DFT results

Compound; Space group; Case; Method; Remark; Result; experiment
CaLaGa2; P4/mmm; -; DFT-r2SCAN; -; "mean Bader atomic volume of calcium 14.7 Å3; mean Bader atomic volume of lanthanum 25.0 Å3; mean Bader atomic volume of gallium 31.3 Å3"; -
La2Au4InSn3; P-4m2; -; DFT-r2SCAN; -; "interband contribution to ε_2 at 0.5 eV 53; interband contribution to ε_2 at 0.75 eV 30; interband contribution to ε_2 at 1 eV 20; interband contribution to ε_2 at 1.25 eV 19; interband contribution to ε_2 at 1.5 eV 20; interband contribution to ε_2 at 2 eV 22"; -
BaGa12O19; P6_3mc; -; DFT-r2SCAN; -; computed band gap E_g 3.00 eV; -
crystalline Nb3W in contact with a-ZrO2, with 7 O/nm² at the interface; -; -; DFT-r2SCAN; a learned potential made the glass; "metal work function after separation from the dielectric 5.159 eV; work of separation with slabs frozen at the interface geometry 3.073 J/m^2"; -
CoCrO4; Cmcm; -; r2SCAN+U; -; "rms vibrational amplitude of O in the a direction at 298 K 0.091 Å; rms displacement of O along the b axis at 298 K 0.093 Å; root-mean-square displacement of oxygen along the c axis at 298 K 0.094 Å"; -
Ni2AlGe; P4/mmm; -; PET-OMat-S (machine-learned potential); -; average volume per atom 12.3 Å³/atom; -
TiW7; P4/mmm; -; DFT-r2SCAN; -; "√⟨u²⟩ per Cartesian component for Ti at 0 K 0.036 Å; √⟨u²⟩ per Cartesian component for W at 0 K 0.025 Å"; -
Fm-3m YB12(110) on R-3c Cr2O3(01-12); -; -; r2SCAN+rVV10; this method failed a lab check: work of separation; work of separation per unit area 2.37 J/m^2; -
K3Ag2O4; Cmcm; -; DFT-r2SCAN; -; m_h* (∥ c) 3.1 m0; -
Ba2Ag; I4/mmm; -; DFT-PBEsol; without LO-TO splitting; maximum zone-center phonon frequency (no LO-TO splitting) 93 cm^-1; -
Y3RuAl3Ge2; P-62m; -; DFT-r2SCAN; -; "number of electrons in occupied 4s states per Ge atom 1.3; centre of gravity of the occupied Ge 4s states with respect to the Fermi energy -8.91 eV; number of electrons in occupied 4p states per Ge atom 3.1; centre of gravity of the occupied Ge 4p states with respect to the Fermi energy -2.71 eV"; -
AlTiTaO6; P4_2nm; (100) surface, 6.9 Å thick film; DFT-HSE06; -; surface electron affinity χ 4.80 eV; -
UHfN2; R-3m; -; DFT-r2SCAN; -; "number of electrons in occupied 6d states per U atom 2.1; centre of gravity of the occupied U 6d states with respect to the Fermi energy -3.44 eV; number of electrons in occupied 5f states per U atom 2.9; centre of gravity of the occupied U 5f states with respect to the Fermi energy -1.07 eV; number of electrons in occupied 5d states per Hf atom 2.2; centre of gravity of the occupied Hf 5d states with respect to the Fermi energy -4.34 eV"; -
BaFeCr2O8; P-1; -; r2SCAN+U; -; "energy above hull (E_hull) 56 meV atom⁻¹; ρ 3.91 g cm⁻³"; -
Sn3TeSeS; P2_1/m; -; r2SCAN+rVV10; -; bulk elastic modulus 29 GPa; -
Cu2InGaSe4; I-4; -; DFT-HSE06; -; "Hill-averaged shear modulus G_H 9.74 GPa; Young's modulus (Voigt–Reuss–Hill average) 25.92 GPa; energy of mixing ΔE_mix (reference states: CuInSe2 and CuGaSe2, both in space group I-42m) -4.422 meV atom⁻¹; isotropic Poisson ratio (VRH) 0.331"; -
AgLiMgO2; C2/m; at the lattice parameters of KLiMgO2; DFT-HSE06; -; computed band gap E_g 1.19 eV; -
NaKSeS; P3m1; -; SCAN; -; computed min. direct gap 1.664 eV; -
BaCu3; R3m; -; DFT-r2SCAN; -; average volume per atom 23.0 Å³/atom; -
CoSi; Pnma; +1% uniaxial strain along [010], other dimensions held; OFR2; -; "density of states within about 0.2 eV of the Fermi energy 0.549 states/eV per atom; E_strained − E_unstrained 0.606 meV atom⁻¹; uniaxial stress (+ tensile, − compressive) 2.252 GPa"; -
I41/amd YSi2(001) on Pm-3m TmAu(100); -; -; r2SCAN+rVV10; -; "work of separation per unit area 2.85 J/m^2; shortest interfacial contact distance 2.71 Å; work function of YSi2 minus that of TmAu 0.81 eV"; -
C7H5IO2; P2_1; -; r2SCAN+D3(BJ); -; average volume per atom 11.7 Å³/atom; volume 11.98 Å³/atom (153 K, diffraction)
Sr4AuZn; P4/mmm; -; DFT-r2SCAN; -; "C11 45.1 GPa; C12 14.3 GPa; C13 12.1 GPa; C33 35.2 GPa; C44 10.6 GPa; C66 10.5 GPa"; -
In2Ga2Sn; C2/m; -; DFT-r2SCAN; -; "L* value 95; CIELAB a* (+ red, − green) -1; color parameter b* 1; CIELAB chroma 1"; -